Q: What does r2SCAN, quasi-harmonic to first order, at constant pressure, with the electrons' part, if any give for MgPt₅P (P4/mmm)?
A: The constant-pressure heat capacity Cp at 300 K computed with the r2SCAN functional is 169.4 J/(mol K).

Task: estimate the r2SCAN, quasi-harmonic to first order, at constant pressure, with the electrons' part, if any result for rock-salt HfC.
Answer: constant-pressure heat capacity Cp at 300 K computed with the r2SCAN functional 38.2 J/(mol K)
Experimentally, it has a heat capacity of 37.4 J/(mol K) (B1).

Task: estimate the r2SCAN, quasi-harmonic to first order, at constant pressure, with the electrons' part, if any result for Hf₂ZrSi₂ (P4/mbm).
Answer: constant-pressure heat capacity Cp at 300 K computed with the r2SCAN functional 116.0 J/(mol K)

Task: estimate the r2SCAN, quasi-harmonic to first order, at constant pressure, with the electrons' part, if any result for CaYZn₁₀ (Pmmm).
Answer: constant-pressure heat capacity Cp at 300 K computed with the r2SCAN functional 299 J/(mol K)

Q: What does r2SCAN, quasi-harmonic to first order, at constant pressure, with the electrons' part, if any give for SrGd₂O₄ (Pnma)?
A: The constant-pressure heat capacity Cp at 300 K computed with the r2SCAN functional is 152.6 J/(mol K).

Task: estimate the r2SCAN, quasi-harmonic to first order, at constant pressure, with the electrons' part, if any result for RhTiSbO₆ (P4₂nm).
Answer: constant-pressure heat capacity Cp at 300 K computed with the r2SCAN functional 162.9 J/(mol K)

Q: What does r2SCAN, quasi-harmonic to first order, at constant pressure, with the electrons' part, if any give for FeSiB (C2/m)?
A: The constant-pressure heat capacity Cp at 300 K computed with the r2SCAN functional is 54.9 J/(mol K).

Task: estimate the r2SCAN+rVV10, quasi-harmonic to first order, at constant pressure, with the electrons' part, if any result for rock-salt PbSe (Fm-3m).
Answer: constant-pressure heat capacity Cp at 300 K computed with the r2SCAN functional 51.2 J/(mol K)
In experiments on it, the heat capacity is 50.2 J/(mol K).

Task: estimate the r2SCAN, quasi-harmonic to first order, at constant pressure, with the electrons' part, if any result for cubic La₂O₃.
Answer: constant-pressure heat capacity Cp at 300 K computed with the r2SCAN functional 109.5 J/(mol K)
Measurements on La2O3 (P-3m1) find a heat capacity of 108.8 J/(mol K) (298.15 K, evaluated compilation).

Task: estimate the r2SCAN, quasi-harmonic to first order, at constant pressure, with the electrons' part, if any result for Hf11Au6N6 (Pmmn).
Answer: constant-pressure heat capacity Cp at 300 K computed with the r2SCAN functional 515 J/(mol K)

Q: What does r2SCAN, quasi-harmonic to first order, at constant pressure, with the electrons' part, if any give for La₆Cu₇ScO₁₄ (R-3)?
A: The constant-pressure heat capacity Cp at 300 K computed with the r2SCAN functional is 585 J/(mol K).

Q: What does r2SCAN, quasi-harmonic to first order, at constant pressure, with the electrons' part, if any give for FeAlN₂ (Pna2₁)?
A: The constant-pressure heat capacity Cp at 300 K computed with the r2SCAN functional is 68.0 J/(mol K).

Task: estimate the r2SCAN, quasi-harmonic to first order, at constant pressure, with the electrons' part, if any result for YZrNi₈B₂ (P6/mmm).
Answer: constant-pressure heat capacity Cp at 300 K computed with the r2SCAN functional 269 J/(mol K)

Task: estimate the r2SCAN, quasi-harmonic to first order, at constant pressure, with the electrons' part, if any result for Be₂ScSbO₆ (R-3).
Answer: constant-pressure heat capacity Cp at 300 K computed with the r2SCAN functional 165 J/(mol K)

Q: What does r2SCAN+rVV10, quasi-harmonic to first order, at constant pressure, with the electrons' part, if any give for trigonal Te (P3121)?
A: The constant-pressure heat capacity Cp at 300 K computed with the r2SCAN functional is 24.9 J/(mol K).
Experimentally, it has a heat capacity of 25.6 J/(mol K) (rhombohedral, 300 K).

Task: estimate the r2SCAN, quasi-harmonic to first order, at constant pressure, with the electrons' part, if any result for B1 SrO.
Answer: constant-pressure heat capacity Cp at 300 K computed with the r2SCAN functional 45.6 J/(mol K)
As measured, it has a heat capacity of 10.67 cal/(mol K) (298 K).

Q: What does r2SCAN+rVV10, quasi-harmonic to first order, at constant pressure, with the electrons' part, if any give for Sr₈CoBi₃N₃ (P4/mmm)?
A: The constant-pressure heat capacity Cp at 300 K computed with the r2SCAN functional is 356 J/(mol K).

Task: estimate the r2SCAN+rVV10, quasi-harmonic to first order, at constant pressure, with the electrons' part, if any result for PbBi₂Te₄ (R-3m).
Answer: constant-pressure heat capacity Cp at 300 K computed with the r2SCAN functional 175.0 J/(mol K)

Q: What does r2SCAN, quasi-harmonic to first order, at constant pressure, with the electrons' part, if any give for Ni₈GeSi₇ (P-1)?
A: The constant-pressure heat capacity Cp at 300 K computed with the r2SCAN functional is 358 J/(mol K).

Task: estimate the r2SCAN, quasi-harmonic to first order, at constant pressure, with the electrons' part, if any result for Si₃C (P-4m2).
Answer: constant-pressure heat capacity Cp at 300 K computed with the r2SCAN functional 71.6 J/(mol K)

Task: estimate the r2SCAN, quasi-harmonic to first order, at constant pressure, with the electrons' part, if any result for Y3Ni6Al2 (Im-3m).
Answer: constant-pressure heat capacity Cp at 300 K computed with the r2SCAN functional 265 J/(mol K)

Task: estimate the r2SCAN, quasi-harmonic to first order, at constant pressure, with the electrons' part, if any result for Al₂SbP (I-42d).
Answer: constant-pressure heat capacity Cp at 300 K computed with the r2SCAN functional 87.2 J/(mol K)

Task: estimate the r2SCAN+rVV10, quasi-harmonic to first order, at constant pressure, with the electrons' part, if any result for pyrochlore La₂Hf₂O₇.
Answer: constant-pressure heat capacity Cp at 300 K computed with the r2SCAN functional 226 J/(mol K)
Experiment gives it a heat capacity of 229.4 J/(mol K) (298.15 K, adiabatic calorimetry).

Task: estimate the r2SCAN, quasi-harmonic to first order, at constant pressure, with the electrons' part, if any result for Zr₂InN MAX phase.
Answer: constant-pressure heat capacity Cp at 300 K computed with the r2SCAN functional 90.0 J/(mol K)